Simulation summary

1. NiCu3 (Pm-3m), on the lattice of PtCu3: DFT (PBE) maximum atom-resolved spin moment 0.000 μB
2. beta-bismuth tetratitanate, lead dopant on a bismuth site (Pb_{Bi}), sublattice concentration 1/4: r2SCAN meta-GGA maximum atom-resolved spin moment 0.142 μB
3. H4CoO2BrCl (Cm), alternating spin-up and spin-down (001) planes: AM05 maximum atom-resolved spin moment 2.412 μB
4. Eu2Pd3AuSi4 (P-4m2): PBE+U maximum atom-resolved spin moment 6.690 μB
5. CdMnCl4, 2D slab, uniaxial strain of +1% in the sheet plane, transverse to the shortest primitive vector: PBE+U maximum atom-resolved spin moment 4.643 μB
6. NbZrTi2O8 (P-4m2): optB88-vdW maximum atom-resolved spin moment 0.295 μB
7. Nb4CrSi3 (I4/mcm): DFT (PBE) maximum atom-resolved spin moment 0.000 μB
8. Sr2MnWO6 (Fm-3m): DFT (PBE) maximum atom-resolved spin moment 3.299 μB; vs experiment: Sr2MnWO6 (P21/c): ordered moment = 4.54 μB (for Mn, 2.4 K, neutron powder diffraction)
9. alpha-ferrous sulfate: LDA+U maximum atom-resolved spin moment 3.799 μB; vs experiment: ordered moment = 4.1 μB (orthorhombic, for Fe, 4.2 K)
10. Cu4CoNiSn2 (C2/m), 2:2 superlattice: DFT-LDA (remark: doubtful) maximum atom-resolved spin moment 0.000 μB
11. ErNi4Ag (F-43m), (001) plane strained biaxially by -1.5%, remaining dimensions unchanged: DFT (PBEsol) maximum atom-resolved spin moment 2.659 μB, average of the two in-plane principal stresses (tension taken as positive) -5.745 GPa
12. CeAuSb2 (P4/nmm): DFT (PBEsol) maximum atom-resolved spin moment 0.465 μB; vs experiment: ordered moment = 1.8 μB (single crystal, for Ce, 2 K, neutron diffraction)